DFT results

* Be12 Ga2 Nb2 Pd3 in R-3m: r2SCAN net magnetization 0.00 μB per atom
* Si3 W2 in I4/mmm: LDA theoretical energy band gap 0.00 eV
* magnesium metasilicate ilmenite: GLLB-SC CBM effective mass 0.44 m_0
* Be2Ga2O5 in C2221: r2SCAN E_f -2.33 eV/atom
* Rb2O in P-62m: an optimally tuned hybrid with spin-orbit coupling theoretical energy band gap 3.77 eV
* Al3 P1 Sb2 in I-4m2, +3.38% shear strain between [001] and [100]: revPBE+D3(BJ) mh* (harmonic average over directions) 0.220 m_0
* cubic diamond (carbon), +1.6% biaxial strain in the (001) plane: PBEsol lowest zone-center optical phonon frequency (negative if imaginary) 1270 1/cm, directionally averaged lattice thermal conductivity κL at 300 K 2080 W m⁻¹ K⁻¹, basal-plane (⊥ c) lattice thermal conductivity at T = 300 K 2077 W m⁻¹ K⁻¹, lattice contribution to the c-axis thermal conductivity at 300 K 2085 W m⁻¹ K⁻¹, mean κ_lat of the monoisotopic crystal at T = 300 K 2911 W m⁻¹ K⁻¹; vs measured: unstrained C (diamond, Fd-3m): thermal conductivity 2000 W/(m K) (293 K), thermal conductivity 2000 W/(m K) (type I)
* Cl8 Mg3 Na2 in R-3m: r2SCAN theoretical energy band gap 5.96 eV
* Ca1 Sc1 Si1 in I4/mmm: r2SCAN E_f -0.58 eV/atom
* K3Np4O12 in P4mm: r2SCAN crystallographic density Dx 6.85 g/cm^3
* xenotime-type lutetium(III) phosphate, gap: HSE06, wavelength: 589, thickness: 500: r2SCAN theoretical EP at the smallest direct gap 0.00 eV
* Y2MnMoO6 in P21/c: r²SCAN+U crystallographic density Dx 5.79 g/cm^3
* B2 TiRu in Pm-3m: r2SCAN ΘD (elastic) 506.9 K
* CsCd2AlTe4 in C2221: r2SCAN crystallographic density Dx 5.09 g/cm^3, ΔE vs. competing phases 48 meV per atom, crystal binding energy relative to isolated atoms 2.68 eV/atom
* Mg2HfTl in P4/mmm: r2SCAN theoretical energy band gap 0.00 eV
* Ge2 La1 Mn1 Rh1 in I-4m2: r2SCAN theoretical energy band gap 0.00 eV
* Al1 Ge1 N2 Ti4 in P-6m2: r2SCAN crystallographic density Dx 5.14 g/cm^3, ΔE vs. competing phases 42 meV per atom, crystal binding energy relative to isolated atoms 5.76 eV/atom, total DOS at the Fermi energy 0.44 per eV per atom
* Co1 F8 Pb1 in R-3: r2SCAN E_f -1.85 eV/atom
* Fe1 S3 Sn1 in Cc: r2SCAN crystallographic density Dx 4.53 g/cm^3, ΔE vs. competing phases 84 meV per atom, crystal binding energy relative to isolated atoms 3.79 eV/atom
* Li1 Mg2 Zr1 in P-6m2: r2SCAN net magnetization 0.00 μB per atom
* LaF3 in Pnma: PBE volume per atom 14.7 Å³ per atom; vs measured: LaF3 (P-3c1): volume 13.69 Å³/atom (diffraction)
* TaRhAl2 in P4/mmm: r2SCAN lowest zone-center optical phonon frequency (negative if imaginary) 110.7 1/cm, ρab (phonon-limited, 300 K) 14.11 μΩ·cm, c-axis electron-phonon resistivity at 300 K 26.71 μΩ·cm, electron-phonon interaction constant lambda 0.419, mean free path of electrons at 300 K 7.390 nm
* β-V2O(PO4) in I41/amd: r²SCAN+U maximum atomic magnetic moment μ_max 1.92 μB, saturation magnetization 0.65 T, magnitude of the spin polarization at the Fermi level 100 %, ferromagnetic stabilization energy relative to the lowest competing magnetic order 13 meV per magnetic atom; vs measured: V2O(PO4) (C2/c): ordered moment 1.4 μB (single crystal, for V, 4 K, single-crystal neutron diffraction); VP0.5O2.5 (alloy, C2/c): saturation moment per atom 0.0675 μB (2 K, magnetisation)
* V2SiO4 in Fd-3m, gap: HSE06, wavelength: 589, thickness: 500: r²SCAN+U with independent particles and HSE06's gap spread in the absorption edge across light polarizations 0.35 eV, α at λ = 589 nm 0.00 per μm, photovoltaic efficiency limit for an absorber thickness of 500 nm 3.2 %, high-frequency dielectric constant ε∞ in the independent-particle approximation 4.21, νd 16.8